Calculations on Co3TiO5 (C2) with r²SCAN+U (remark: the magnetic order is undecided) yield a net moment of 0.0 μB/atom. Calculations on PtTl2 intermetallic (I4/mcm) with r²SCAN yield a net moment of 0.0 μB/atom. Calculations on antifluorite Li2Te (Fm-3m) with GGA-PBEsol yield a hole mass (harmonic mean over directions) of 0.450 m_e, a shear modulus (Hill average) of 18.81 GPa, a Young's modulus (Hill average) of 45.87 GPa, an elastic constant C11 of 48.13 GPa and an elastic constant C12 of 16.77 GPa. With r²SCAN, we obtain for SbI3 (C2/m) (remark: without LO-TO splitting) a top optical phonon of 186 cm-1. As measured, SbI3 (R-3) has a highest zone-centre phonon of 177 cm⁻¹ (powder, Au mode, dispersed in Nujol, infrared absorption). With self-consistent phonons (a learned potential corrected by r²SCAN, on DFT's structure as the potential relaxed it when warm), we obtain for Ge5Si (Imm2) (temperature: 300) a lowest static frequency in the superlattice at 300 K by SCPH in a potential corrected to r2SCAN of 36 cm⁻¹, a static frequency of the softest mode that doubles the cell at 300 K by SCPH in a potential corrected to r2SCAN of 64 cm⁻¹, a static frequency of the lowest optical mode at Γ at 300 K by SCPH in a potential corrected to r2SCAN of 85 cm⁻¹, an anharmonicity σ at 300 K by SCPH in a potential corrected to r2SCAN of 0.15, a volume at 300 K by SCPH in a potential corrected to r2SCAN of 22.45 Å³ per atom and a vibrational free energy at 300 K by SCPH in a potential corrected to r2SCAN of -5.2 meV per atom. Calculations on BaCu2O4 (barium copper oxide) (P42/mmc) (spin-restricted) with r²SCAN+rVV10 yield a density of 4.70 g/cm³ and a cohesive energy of 4.46 eV/atom. Calculations on Ti2TaNbV2N6 (C2) with PET-OMAD-S (machine-learned potential) yield a volume of 9 Å³/atom. With r²SCAN+SOC, we obtain for ThPd2Ge2 (I4/mmm) a calculated band gap of 0.0 eV. Calculations on FePO4 (P63) with r²SCAN+U yield a density of 2.02 g/cm³ and an energy above competing phases of 38 meV/atom. In experiments on FePO4 (phase not stated), the density is 3.04 g/cm³. Calculations on K2BeSnTe4 (potassium beryllium tin telluride) (I-42m) with HSE yield a calculated least direct gap of 1.68 eV. Calculations on B2 RuGa (Pm-3m) (at 3 GPa) with DFT-LDA yield a volume of 13 Å³/atom. Experimentally, RuGa (Pm-3m) at ambient pressure has a volume of 13.64 Å³/atom (diffraction). With GGA-PBEsol, we obtain for BaAgSF (P4/nmm) a density of 6.109 g/cm³, a mean distance to the nearest neighbour of 2.622 Å, a lattice constant a of 4.191 Å, a lattice constant c of 9.168 Å and a mean distance from the Ag site to its 4 nearest neighbours of 2.639 Å. Calculations on Rb2In2H3 (rubidium indium hydride) (C2/m) with r²SCAN yield an energy of formation of -0.2 eV/atom. With r²SCAN, we obtain for ZnTiWO6 (zinc titanium tungsten oxide) (R3) a volume of 11 Å³/atom. With GGA-PBE, we obtain for rutile TiO2(1 1 0) surface (13.1-Å-thick slab) a mean distance to the nearest neighbour of 1.875 Å, a distance between the film's outermost nuclei of 12.69 Å and a shortest distance between two atoms of 1.799 Å. With GGA-PBEsol, we obtain for In3BSb4 (P-43m) a calculated band gap of 0.0 eV. Calculations on TiTaW2 intermetallic (P4mm) with r²SCAN yield a lowest optical phonon at the zone centre (negative if imaginary) of 110.1 cm⁻¹, a resistivity from phonons at 300 K (in the basal plane) of 18.63 μΩ cm, a resistivity from phonons at 300 K (along c) of 30.53 μΩ cm, an electron-phonon coupling constant λ of 0.831 and an electrons' mean free path at 300 K of 3.521 nm. Calculations on NaLiCu2O4 (sodium lithium copper oxide) (P-1) with PBEsol, of the electrons alone yield a refractive index of 2.567 and a birefringence of 1.354. With PBEsol+DMFT at 600 K with a fixed double counting, paramagnetic, we obtain for K2CoAs2 (Amm2) (double counting: fixed, kelvin: 600) a mass enhancement by DMFT of 2.5, an electronic heat capacity coefficient γ by DMFT, per formula unit of 44.4 mJ/(mol K²), a paramagnet's largest lasting local moment along one axis by DMFT of 0.9 μB and a largest instantaneous local moment along one axis by DMFT of 1.54 μB. Calculations on Na3Sn2Cl7 (P1) with r²SCAN+rVV10 yield a net moment of 0.0 μB/atom. With r²SCAN+rVV10, we obtain for LaZnSbO (P4/nmm) a density of 6.73 g/cm³, an energy above competing phases of -76 meV/atom and a cohesive energy of 4.85 eV/atom. Calculations on NbI5 (niobium iodide) (P-1) with r²SCAN+rVV10 yield an energy of formation of -0.5 eV/atom. When NbI5 (phase not stated) is measured, the formation enthalpy is -0.464 eV/atom (298 K). With r²SCAN with spin-orbit coupling, we obtain for Bi2Te2Se (P-3m1) an inversion energy by r2SCAN (negative if inverted) of -0.21 eV. With linear response in PBEsol, we obtain for LaIrSi2 (lanthanum iridium silicide) (Cmcm) an electron-phonon coupling λ of 0.56. Calculations on W2Mo2N3 (R3m) with GGA-PBEsol yield a density of 13.20 g/cm³ and a states at Fermi level of 0.51 per eV per atom. Calculations on Si2PF11 (Cm) with r²SCAN+rVV10 yield a volume of 15 Å³/atom. Calculations on Tl2TiO3 (thallium titanium oxide) (Cmcm) with r²SCAN+rVV10 yield a density of 8.04 g/cm³, an energy above competing phases of 47 meV/atom and a cohesive energy of 5.07 eV/atom. Calculations on Pd5InAs (palladium indium arsenide) (P4/mmm) with r²SCAN yield a phonon-limited resistivity at 300 K along the best direction in r2SCAN of 9.78 μΩ cm, a ratio of the highest to the lowest resistivity by direction in r2SCAN of 1.56, a phonon-limited resistivity at 77 K by Ziman's formula in r2SCAN of 2.35 μΩ cm, a rise of the phonon-limited resistivity with temperature at 300 K in r2SCAN of 0.352 % per K, a Drude lifetime of the electrons at 300 K in r2SCAN of 35.5 fs and a plasma energy in r2SCAN of 3.27 eV. Calculations on Na2LiBO3 (P-1) with r²SCAN yield a density of 2.52 g/cm³ and a cohesive energy of 4.87 eV/atom. Calculations on CuAu-ordered CuGaSe2 with r²SCAN yield an energy of formation of -0.6 eV/atom. Experimentally, CuGaSe2 (I-42d) has a formation enthalpy of -316.6 kJ/mol. With r²SCAN, we obtain for TaIr2 intermetallic (P63/mmc) a net moment of 0.0 μB/atom. With HSE, we obtain for RaSe (radium selenide) (Cmcm) a calculated least direct gap of 2.90 eV.